Computed values

| crystal | symmetry | method | remark | enthalpy of formation [eV atom⁻¹] | expt. |
|---|---|---|---|---|---|
| AgFe$_2$F$_3$ | C2, No. 5 | r2SCAN+U | - | -1.38 | - |
| CsMgCl3 | P63/mmc | r2SCAN+rVV10 | - | -2.35 | - |
| Sr2CaCd3Sb4 | I-42d | r²SCAN | - | -0.69 | - |
| ordered PbSe$_{0.25}$Te$_{0.75}$ | R$\bar{3}$m, No. 166 | PW91 | doubtful: it includes the strain energy of another functional's geometry | -0.43 | - |
| Mg$_4$Ag$_3$PdSb$_4$ | P$\bar{4}$3m, No. 215 | GGA-PBEsol | - | -0.36 | - |
| low cristobalite (SiO$_2$) | - | r²SCAN | doubtful: it includes the strain energy of another functional's geometry | -3.05 | formation enthalpy -216.9 kcal/mol, or -3.135 eV/atom (α-cristobalite, 298 K) |
| Cs$_6$TlPb$_8$ | R$\bar{3}$, No. 148 | r2SCAN+rVV10 | - | -0.29 | - |
| Tl$_2$Cu$_3$GaSe$_4$ | P4$_2$/mcm, No. 132 | r²SCAN | - | -0.39 | - |
| PBr$_5$ | P$\bar{4}$3m, No. 215 | r2SCAN+D4 | - | -0.35 | PBr5 (Pbcm): formation enthalpy -269.9 kJ/mol (298.15 K) |
| Li$_2$CrMoO$_4$ | Pmc2$_1$, No. 26 | r2SCAN+rVV10 | - | -2.16 | - |
| ThAu$_2$Tl | Fm$\bar{3}$m, No. 225 | r²SCAN | - | -0.56 | - |
| rock-salt NaCl | - | r2SCAN+rVV10 | - | -2.15 | formation enthalpy -411 kJ/mol, or -2.13 eV/atom (298 K, thermochemical table) |
| TiSiO$_4$ | I$\bar{4}$, No. 82 | r²SCAN | - | -3.09 | - |
| CsRbSr2Cl6 | Amm2 | GGA-PBE | - | -2.35 | - |
| LuPd | P4/nmm | r²SCAN | - | -0.77 | - |
| MgAgAs-type ScAuSn | - | r²SCAN | - | -0.85 | - |
| LaPt$_2$B$_2$C | I4/mmm, No. 139 | WC | doubtful: it includes the strain energy of another functional's geometry | -0.66 | - |
| B19 TiPt | Pmma, No. 51 | GGA-PBE | - | -0.90 | - |
| Ru$_2$GeHf | P4/mmm, No. 123 | MACE-MPA-0 (machine-learned potential) | - | -0.56 | - |
| Bi2Sn2PoTe4 | P-3m1 | optB86b-vdW | - | -0.23 | - |
| YNi$_2$ScO$_6$ | R3, No. 146 | r²SCAN | - | -2.42 | - |
| LiBiOTe | P3m1, No. 156 | vdW-DF3-opt2 | - | -0.94 | - |
| ordered InGa$_{0.5}$Al$_{0.5}$O$_3$ | P$\bar{6}$m2, No. 187 | vdW-DF-C09 | doubtful: it includes the strain energy of another functional's geometry | -2.19 | - |
| PdBrF | P3m1, No. 156 | r2SCAN+rVV10 | - | -0.88 | - |